{"compound": "YPO4", "space_group": "P21/c", "experimental value": "YPO4 (I41/amd): optical gap 8.55 eV (powder, 7 K, exciton peak in VUV luminescence excitation spectrum), density 4.31 g/cm³", "method": "HSE", "calculated Eg^dir [eV]": 7.63, "calculated fundamental gap including spin–orbit effects [eV]": 7.63, "ρ [g/cm³]": 4.48, "formation energy with respect to competing phases [meV atom⁻¹]": 48}
{"compound": "PbHg4F10", "space_group": "I4/m", "method": "HSE", "calculated Eg^dir [eV]": 3.66, "calculated fundamental gap including spin–orbit effects [eV]": 2.89, "calculated smallest direct gap including spin–orbit coupling (SOC) [eV]": 3.63}
{"compound": "Ba2SiP4", "space_group": "I-42d", "method": "r²SCAN+rVV10", "calculated Eg^dir [eV]": 1.49}
{"compound": "K4Au2SbP", "space_group": "Amm2", "method": "HSE", "calculated Eg^dir [eV]": 1.56, "calculated fundamental gap including spin–orbit effects [eV]": 1.41, "calculated smallest direct gap including spin–orbit coupling (SOC) [eV]": 1.47}
{"compound": "Mg1 Sb2", "space_group": "I4₁22, #98", "method": "HSE", "calculated Eg^dir [eV]": 1.30}
{"compound": "Cr1 O9 P3", "space_group": "C2/c, #15", "method": "HSE", "calculated Eg^dir [eV]": 5.41}
{"compound": "S1 Si1", "space_group": "Cmc2₁, #36", "method": "HSE", "calculated Eg^dir [eV]": 0.97, "calculated fundamental gap including spin–orbit effects [eV]": 0.83}
{"compound": "Ca3 Mo1 N4", "space_group": "Pnma, #62", "method": "r²SCAN", "calculated Eg^dir [eV]": 2.39}
{"compound": "O6 Sn1 Ta2", "space_group": "Cm, #8", "method": "HSEsol", "calculated Eg^dir [eV]": 3.62, "calculated fundamental gap including spin–orbit effects [eV]": 3.45, "ρ [g/cm³]": 7.83, "formation energy with respect to competing phases [meV atom⁻¹]": 10}
{"compound": "Np1 O5 Tl4", "space_group": "I4/m, #87", "method": "HSE", "calculated Eg^dir [eV]": 2.48, "calculated fundamental gap including spin–orbit effects [eV]": 2.05}
{"compound": "Ge1 O6 Te1 Zn1", "space_group": "P4₂nm, #102", "method": "r²SCAN", "calculated Eg^dir [eV]": 1.49}
{"compound": "ferroelectric SrBi₂Nb₂O₉", "experimental value": "band gap 3.43 eV (orthorhombic)", "method": "r²SCAN", "calculated Eg^dir [eV]": 2.82, "calculated fundamental gap including spin–orbit effects [eV]": 2.84}
{"compound": "Bi2 Ca1 Sr3", "space_group": "Ibam, #72", "method": "HSE", "calculated Eg^dir [eV]": 0.64}
{"compound": "Bi2 K3 Na2 Rb1", "space_group": "P3m1, #156", "method": "HSE", "calculated Eg^dir [eV]": 0.41, "calculated fundamental gap including spin–orbit effects [eV]": 0.00}
{"compound": "Ag1 Er1 O8 W2", "space_group": "C2/m, #12", "method": "HSE", "remark": "4f levels left out", "calculated Eg^dir [eV]": 4.52, "calculated fundamental gap including spin–orbit effects [eV]": 4.38, "calculated smallest direct gap including spin–orbit coupling (SOC) [eV]": 4.40}
{"compound": "C1 Se2", "space_group": "Cmce, #64", "method": "HSE", "calculated Eg^dir [eV]": 2.66}